At the HSEsol level, RbGe26Te27 [Fm-3m] (no spin) shows a volume of 26.2 Å³/atom.
According to DFT (PBE), Zn2In2S5 [R3m] has a volume of 22.8 Å³/atom. In experiments on Zn2In2S5 (R3m), the volume is 22.00 Å³/atom (diffraction).
At the r2SCAN+SOC level, TaTiPd2 [P4mm] shows a volume of 16.0 Å³/atom.
According to r2SCAN meta-GGA, Sr2Ga3 [Fdd2] has a volume of 26.2 Å³/atom.
At the r2SCAN+rVV10 level, Rb3Sm2HoTe6 [C2/m] shows a volume of 37.4 Å³/atom.
According to r2SCAN+D3(BJ), In3GaTe2SeS [Cm] has a volume of 31.4 Å³/atom.
According to r2SCAN+rVV10, Na2Si2S5 [Cmcm] has a volume of 22.8 Å³/atom. Experiment gives it a volume of 23.18 Å³/atom (diffraction).
At the MS-PBEl level, ZnSiO3 [Pm-3m] shows a volume of 8.8 Å³/atom. Experiment gives ZnSiO3 (C2/c) a volume of 11.05 Å³/atom (diffraction).
At the r2SCAN meta-GGA level, Ba2CaRhO6 [Fm-3m] shows a volume of 14.5 Å³/atom.
According to MACE-MPA-0 (machine-learned potential), Sr2SnTe3Se [Ama2] has a volume of 36.4 Å³/atom.
According to PET-MAD-S 1.6 (machine-learned potential), In2Au4SbBi [Fmmm] has a volume of 23.7 Å³/atom.
According to HSE06 hybrid DFT, TaNi3 [Pm-3m] has a volume of 12.1 Å³/atom. In the lab, TaNi3 (Pmmn) shows a volume of 12.34 Å³/atom (diffraction).
At the r2SCAN meta-GGA level, Sr3TiO5 [P4/mmm] shows a volume of 14.6 Å³/atom.
At the r2SCAN meta-GGA level, La2NiAg3 [Pmm2] shows a volume of 23.6 Å³/atom.
According to r2SCAN meta-GGA, Pr5Si3N9 [Cmce] has a volume of 14.1 Å³/atom. Measurements on it find a volume of 13.71 Å³/atom (293 K, diffraction).
According to r2SCAN+rVV10, Ba5Ge2N6 [C2/c] has a volume of 19.9 Å³/atom.
At the PET-OMAD-S (machine-learned potential) level, Au2AgZn [Cmmm] shows a volume of 16.1 Å³/atom.
According to BEEF-vdW, Ca3La3Rh3PdPt2 [C2] has a volume of 24.2 Å³/atom.
At the r2SCAN+rVV10 level, HoFe4B [P6/mmm] shows a volume of 12.8 Å³/atom.
According to GAM, Pt2Mo-type MoNi2 [Immm] has a volume of 12.3 Å³/atom.
At the DFT (PBEsol) level, SnZn4Te5 [R-3m] shows a volume of 24.1 Å³/atom.
At the r2SCAN+U+rVV10 level, Na2TlTiBr6 [P1] shows a volume of 30.3 Å³/atom.
According to MACE-MPA-0 (machine-learned potential), Ba2PbO2S2 [P2_1/m] has a volume of 24.9 Å³/atom.
According to r2SCAN meta-GGA, Cs3TaO4 [Imm2] has a volume of 26.3 Å³/atom.
According to r2SCAN meta-GGA, Ca4Pd4Ge3 [C2/c] has a volume of 20.5 Å³/atom.
According to PET-OMat-S (machine-learned potential), CdGePBi [I2_12_12_1] has a volume of 29.1 Å³/atom.
At the r2SCAN+U level, Ba2HfVO6 [I4/mmm] shows a volume of 13.4 Å³/atom.
According to r2SCAN meta-GGA, Ni2Te [P-3m1] has a volume of 17.7 Å³/atom.
According to DFT (PBEsol), CaMg4Zn [Pmma] has a volume of 23.6 Å³/atom.
According to r2SCAN meta-GGA, Sc4Mg3Ag3 [P2_1/m] has a volume of 20.8 Å³/atom.
At the r2SCAN+rVV10 level, a random solid solution of Pb0.491Ca0.509S [Fm-3m] shows a volume of 24.6 Å³/atom.
According to r2SCAN meta-GGA, Cr6B [R-3m] has a volume of 11.5 Å³/atom.